Simulation summary

[r²SCAN] B2 Ti3 (#127): frequency-pressure slope of the highest phonon mode = 3.9 cm-1/GPa, −d ln ω_max/d ln V = 0.95, minimum mode Grüneisen parameter γ_min (ω ≥ 50 cm-1) = 0.47, bulk modulus B = 177 GPa
[r²SCAN] Cu2 Hg1 S3 Se1 Si1 (#8): frequency-pressure slope of the highest phonon mode = 8.3 cm-1/GPa, −d ln ω_max/d ln V = 1.28, minimum mode Grüneisen parameter γ_min (ω ≥ 50 cm-1) = 0.9, bulk modulus B = 76 GPa
[r²SCAN] ε-tricopper antimonide (#59): frequency-pressure slope of the highest phonon mode = 2.7 cm-1/GPa, −d ln ω_max/d ln V = 1.22, bulk modulus B = 91 GPa
[r²SCAN] Er1 Na1 Se2 (#166): frequency-pressure slope of the highest phonon mode = 4.2 cm-1/GPa, −d ln ω_max/d ln V = 0.93, minimum mode Grüneisen parameter γ_min (ω ≥ 50 cm-1) = 0.88, bulk modulus B = 43 GPa
[r²SCAN] LaAu (Cmcm): frequency-pressure slope of the highest phonon mode = 3.1 cm-1/GPa, −d ln ω_max/d ln V = 1.80, minimum mode Grüneisen parameter γ_min (ω ≥ 50 cm-1) = 1.1, bulk modulus B = 70 GPa
[r2SCAN+rVV10] B1 Y1 (#63): frequency-pressure slope of the highest phonon mode = 10.6 cm-1/GPa, −d ln ω_max/d ln V = 0.77, minimum mode Grüneisen parameter γ_min (ω ≥ 50 cm-1) = 0.54, bulk modulus B = 69 GPa
[r²SCAN] Ag2 Cr3 Ni1 Se8 (#166): frequency-pressure slope of the highest phonon mode = 5.6 cm-1/GPa, −d ln ω_max/d ln V = 1.45, minimum mode Grüneisen parameter γ_min (ω ≥ 50 cm-1) = -0.2, bulk modulus B = 74 GPa
[r²SCAN] Ni2 Sc1 (#227): frequency-pressure slope of the highest phonon mode = 4.8 cm-1/GPa, −d ln ω_max/d ln V = 2.27, minimum mode Grüneisen parameter γ_min (ω ≥ 50 cm-1) = 0.5, bulk modulus B = 156 GPa
[r²SCAN] C15 ZrZn2 (Fd-3m): frequency-pressure slope of the highest phonon mode = 4.3 cm-1/GPa, −d ln ω_max/d ln V = 1.84, minimum mode Grüneisen parameter γ_min (ω ≥ 50 cm-1) = 1.6, bulk modulus B = 113 GPa
[r²SCAN] Ga2 Zr1 (#65): frequency-pressure slope of the highest phonon mode = 3.6 cm-1/GPa, −d ln ω_max/d ln V = 1.62, minimum mode Grüneisen parameter γ_min (ω ≥ 50 cm-1) = 1.1, bulk modulus B = 109 GPa
[r2SCAN+U] magnesium manganite (#141) (remark: In frozen waves, with the same functional and other k-points, the mode nearest to the one at 191 cm⁻¹ lies at 202, so that frequency is doubtful): frequency-pressure slope of the highest phonon mode = 4.5 cm-1/GPa, −d ln ω_max/d ln V = 0.94, minimum mode Grüneisen parameter γ_min (ω ≥ 50 cm-1) = -0.25, bulk modulus B = 141 GPa [expt.: MgMn2O4 (tetragonal spinel, I41/amd): bulk modulus 156 GPa (high-pressure synchrotron powder XRD)]
[r²SCAN] C40 tantalum disilicide (#180): frequency-pressure slope of the highest phonon mode = 3.0 cm-1/GPa, −d ln ω_max/d ln V = 1.40, minimum mode Grüneisen parameter γ_min (ω ≥ 50 cm-1) = 1.0, bulk modulus B = 195 GPa [expt.: bulk modulus 192.5 GPa (295 K, resonant ultrasound spectroscopy)]
[r2SCAN+rVV10] As1 La1 Te1 (#62): frequency-pressure slope of the highest phonon mode = 2.4 cm-1/GPa, −d ln ω_max/d ln V = 0.71, minimum mode Grüneisen parameter γ_min (ω ≥ 50 cm-1) = 0.4, bulk modulus B = 64 GPa
[r²SCAN] alpha-AlF3 (R-3c): frequency-pressure slope of the highest phonon mode = -0.4 cm-1/GPa, −d ln ω_max/d ln V = -0.02, minimum mode Grüneisen parameter γ_min (ω ≥ 50 cm-1) = -0.02, bulk modulus B = 38 GPa [expt.: bulk modulus 53.06 GPa (powder, 295 K, diamond-anvil X-ray diffraction)]
[r²SCAN] Fe4 Ga1 (#87): frequency-pressure slope of the highest phonon mode = 3.3 cm-1/GPa, −d ln ω_max/d ln V = 1.76, minimum mode Grüneisen parameter γ_min (ω ≥ 50 cm-1) = 0.86, bulk modulus B = 148 GPa
[r2SCAN+rVV10] Bi6 O12 W1 (#148): frequency-pressure slope of the highest phonon mode = 2.0 cm-1/GPa, −d ln ω_max/d ln V = 0.20, minimum mode Grüneisen parameter γ_min (ω ≥ 50 cm-1) = -0.12, bulk modulus B = 81 GPa